When orthorhombic K2NaGaAs2 in Ibam, no. 72 is calculated with r²SCAN+rVV10, the K RMS displacement per axis at 0 K is 0.067 Å, the Na RMS displacement per axis at 0 K is 0.068 Å, the Ga RMS displacement per axis at 0 K is 0.045 Å and the As RMS displacement per axis at 0 K is 0.046 Å.
When rhombohedral BiInS2 in R-3m, no. 166 is calculated with r²SCAN+rVV10, the 450 nm reflectance is 40 %, the 550 nm reflectance is 42 %, the 633 nm reflectance is 29 % and the 650 nm reflectance is 26 %.
When monoclinic Zn2MnS3 in Cc, no. 9 (at 300 K) is calculated with DFT (r2SCAN), the frequency ω at which the normalized cumulative κ_L reaches 50% is 50 1/cm and the frequency ω at which the normalized cumulative κ_L reaches 90% is 83 1/cm.
We ran DFT (r2SCAN) on monoclinic Mg2HfO4 in C2/m, no. 12 (at 300 K) and found that its a-axis lattice thermal conductivity is 9.5 W/m-K, its κ_L along b is 18 W/m-K and its κ_L along c is 12 W/m-K.
When chlorothiazide (C7H6ClN3O4S2) in P1, no. 1 is calculated with PET-OMAD-S+D3(BJ) (machine-learned potential), the V/N is 11.0 Å^3/atom. When it is measured, the volume is 11.34 Å³/atom (130 K, diffraction).
We ran r²SCAN+rVV10 on orthorhombic titanium tritelluride in Cmcm, no. 63 and found that its ρ × λ (worst axis) is 531 ×10⁻¹⁶ Ω m².
When orthorhombic Mg2LiCd3Cu2 in C222, no. 21 is calculated with SevenNet-l3i5 (machine-learned potential), the shear modulus (VRH average) is 7.88 GPa, the E_Hill is 22.62 GPa, the VRH Poisson's ratio is 0.435, the polycrystalline longitudinal elastic wave velocity v_l is 3.352 km/s, the isotropic aggregate V_S is 1.138 km/s and the Θ_D (elastic) is 147.8 K.
When tetragonal RbK2Zn2F7 in I4/mmm, no. 139 is calculated with DFT (r2SCAN), the V/N is 14.7 Å^3/atom.
We ran r²SCAN+U on triclinic Fe9O10 in P-1, no. 2 and found that its calculated density is 5.55 g/cm³ and its E_compound − E_competing phases is 42 meV/atom.
We ran r²SCAN+rVV10 on triclinic C16H10CdN6S2 in P-1, no. 2 and found that its vibrational Helmholtz free energy at 50 K is 185 meV/atom, its vibrational Helmholtz free energy at 100 K is 184 meV/atom, its vibrational Helmholtz free energy at 200 K is 177 meV/atom, its vibrational Helmholtz free energy at 298 K is 167 meV/atom, its vibrational Helmholtz free energy at 600 K is 114 meV/atom and its vibrational Helmholtz free energy at 1000 K is 4 meV/atom.
We ran DFT (r2SCAN) on monoclinic Sr2ScIrO6 in C2/m, no. 12 and found that its magnetization M is 0.20 μB per atom.
When Hf5CuAs3 in P63/mcm is calculated with DFT (r2SCAN), the calculated density is 12.36 g/cm³, the E_compound − E_competing phases is 121 meV/atom, the cohesive energy (E_coh) is 5.68 eV/atom and the density of states at the Fermi level is 0.42 per eV per atom.
We ran DFT (r2SCAN) on orthorhombic Sc2Ir3Si4 in Cmce, no. 64 and found that its V/N is 15.2 Å^3/atom.
When tetragonal TiMnPt2 in I4/mmm, no. 139 is calculated with r²SCAN+rVV10, the magnetization M is 0.98 μB per atom.
We ran r²SCAN+rVV10 on monoclinic TaSe3(001) grown on polar orthorhombic ZrO2(110) (remark: this method failed a lab check: work of separation) and found that its work of separation W_sep is 0.526 J m-2.
We ran DFT (r2SCAN) on the (111) surface plane of tetragonal HfZr4Ge3 in I4/mcm, no. 140 and found that its WF is 3.96 eV.
We ran rev-vdW-DF2 on rhombohedral boron monoselenide in R-3m, no. 166 (at 0.5 GPa) and found that its computed E_gap is 1.69 eV.
When trigonal WMo3Se4S4 in P3m1, no. 156 is calculated with r²SCAN+rVV10 and r²SCAN, the mean energy of the longitudinal polar phonons is 38 meV.
When rhombohedral SrNi(CO3)2 in R-3, no. 148 is calculated with r²SCAN+U, the V/N is 11.4 Å^3/atom.
We ran r²SCAN+U+rVV10 on rhombohedral RbCo2CrCl8 in R-3, no. 148 and found that its Co–Cl nearest-neighbor distance is 2.20 Å, its Cr–Cl nearest-neighbor distance is 2.36 Å and its Rb–Cl nearest-neighbor distance is 3.55 Å.
We ran DFT (r2SCAN) on cubic Ba2EuPtO6 in Fm-3m, no. 225 and found that its volume magnetization μ_0M is 0.39 T and its P(E_F) is 100 %.
We ran r²SCAN+SOC on holes in MgB2O4 in C2/c and found that its Seebeck coefficient (1e+18 cm⁻³ doping, 900 K) is 864 μV K⁻¹, its Seebeck coefficient (1e+19 cm⁻³ doping, 900 K) is 666 μV K⁻¹, its Seebeck coefficient (1e+20 cm⁻³ doping, 900 K) is 467 μV K⁻¹ and its Seebeck coefficient (1e+21 cm⁻³ doping, 900 K) is 269 μV K⁻¹.
We ran DFT (r2SCAN) on monoclinic Sr2Ru2CP2 in C2/m, no. 12 and found that its interband ε_2 at 0.5 eV is 28, its interband ε_2 at 0.75 eV is 19, its interband ε_2 at 1 eV is 14, its interband ε_2 at 1.25 eV is 15, its interband ε_2 at 1.5 eV is 12 and its interband ε_2 at 2 eV is 13.
When orthorhombic titanium aluminide in Pnma, no. 62 is calculated with DFT (r2SCAN), the stiffness matrix element C44 is 60.3 GPa, the stiffness matrix element C55 is 38.5 GPa and the stiffness matrix element C66 is 112 GPa.